At the r2SCAN meta-GGA level, TiW3N4 [Pm-3m] shows an average QTAIM charge of Ti of 1.76 e, an average QTAIM charge of W of 1.77 e and an average QTAIM charge of N of -1.77 e. At the r²SCAN with HSE06's shift level, non-crystalline In20Ge9Te31Se40 (remark: a learned potential made the glass) shows a refractive index (1550 nm) of 3.387. According to r²SCAN+rVV10, non-crystalline (HfO2)0.964(La2O3)0.036 (remark: a learned potential made the glass) has a high-frequency relative permittivity (ε∞) of 4.35 and an εs of 21.7. According to r²SCAN+rVV10, monolayer BiOI on PdTe2 has a work of adhesion W_adh for rigid separation of 0.231 J m-2, an interlayer distance of 3.635 Å, a work function Φ of the contact of 4.799 eV and a change in vacuum level upon adsorption of the 2D material of -0.110 eV. According to r2SCAN meta-GGA, Ni3Zn2Al8 [Cmmm] has a λ_dip (reflectance) of 670 nm and a reflectance at the dip of 48 %. According to r2SCAN meta-GGA, Cu3SbF12 [Im-3m] has a heat of formation of -1.96 eV atom⁻¹. At the HISS level, CsRb2TlCl6 [R3] shows an elastic stiffness coefficient c33 of 15.17 GPa, an elastic stiffness coefficient c44 of 6.56 GPa, a Voigt-Reuss-Hill Poisson ratio ν_VRH of 0.347, a longitudinal wave speed cL in a polycrystal of 2.570 km/s, an aggregate shear-wave velocity VS of 1.243 km/s and an elastic Debye temperature θD of 124.6 K. At the r²SCAN+rVV10 level, Pnma LaBO3(101) on Ia-3 In2O3(100) shows a shortest nearest-neighbor distance across the interface of 2.10 Å. At the r2SCAN meta-GGA level, fcc La shows an imaginary part of the interband dielectric function at 0.5 eV of 70, an imaginary part of the interband dielectric function at 0.75 eV of 77, an imaginary part of the interband dielectric function at 1 eV of 69, an imaginary part of the interband dielectric function at 1.25 eV of 50, an imaginary part of the interband dielectric function at 1.5 eV of 24 and an imaginary part of the interband dielectric function at 2 eV of 22. At the r2SCAN meta-GGA level, Pd5PtAg6 [Immm] shows a free-carrier plasma energy without interband screening of 6.16 eV, a minimum unscreened plasma energy over polarizations of 5.78 eV, a localised surface plasmon Q factor (−ε1/ε2) for 633 nm light of 0.51, a solar absorptance of an opaque sample of 33 %, a visible light transmittance of a 10 nm film of 33 % and a hyperbolic bandwidth of 0.00 eV. At the HSE06 hybrid DFT level, Zn4VPN6 [Cm] shows a computed direct gap Eg,dir of 2.855 eV. According to r²SCAN with HSE06 band edges, S vacancy in Y2ZnS4 [Pnma] (site 8d at 0.17 0.52 0.25) (remark: further charges may be stable) has a full width at half maximum of the emission band at 300 K for hole capture at charge 0 of 0.57 eV. At the r2SCAN meta-GGA level, NiSi [Pmmn] shows a plasma frequency along the a axis of 5.0 eV, a b-axis plasma energy of 4.8 eV and a c-axis plasma frequency of 5.5 eV. Experiment gives NiSi (Pnma) a plasma energy of 3.8 eV (Drude fit to optical constants). At the r2SCAN meta-GGA level, Y3Pt2AgIn3 [P-62m] shows an interband ε2 averaged over 800–2500 nm of 25. According to r²SCAN+rVV10, Zr(0001) on top of SiO2(101) [I-42d] has a shortest nearest-neighbor distance across the interface of 2.12 Å. At the r²SCAN+rVV10 level, Hg2GeSe4 [I-4] shows a computed min. direct gap of 0.77 eV and a computed band gap with SOC of 0.66 eV. In the lab, it shows a band gap of 1.17 eV (low-temperature tetragonal). According to r²SCAN+rVV10 shifted to the HSE06 gap, ordered W0.5Mo0.5TeSe [P3m1] has a n(E ⊥ c) at 589 nm of 4.59 and a refractive index at 589 nm for light polarized along c of 3.72. At the r²SCAN with HSE06 band edges level, Hf on Y's site in rhombohedral YOF [R-3m] (in the growth that favours it most) shows a defect formation energy of the +1 charge state for EF at the valence band edge of -4.25 eV. According to r²SCAN+rVV10, CsN2F [C2/m] has an energy above the convex hull of 76 meV/atom, a cohesion energy of 4.22 eV atom⁻¹ and a theoretical density of 3.14 g/cm3. At the r²SCAN+rVV10 level, HoMg(100) on top of SrHCl(001) shows a shortest nearest-neighbor distance across the interface of 2.79 Å and an interfacial dipole energy of 0.48 eV. According to HSE06 hybrid DFT, MgCrO4 [C2/m] has a high-frequency relative permittivity of 3.24, a RI of 1.80, a n_max − n_min of 0.045, a R (below Eg) of 0.082 and a clamped-ion polarisability of 7.55 Å³ per formula unit. At the r²SCAN+rVV10 level, sulvanite-type Cu3VTe4 (remark: without LO-TO splitting) shows a top zone-centre optical mode of 294 cm-1. At the r2SCAN meta-GGA level, Y3Cu6Ga5 [Immm] shows a modulus of rigidity (G) of 43.6 GPa, an elastic modulus (E) of 115 GPa, a ν of 0.32, a theoretical density of 7.18 g/cm3, a bulk modulus −V(∂P/∂V) of 103 GPa and an elastic anisotropy (universal index) of 1.2. According to r²SCAN+rVV10, CoAl(110) on top of Cu3NbSe4(110) (remark: this method failed a lab check: work of separation) has an interface separation energy of 1.28 J m-2.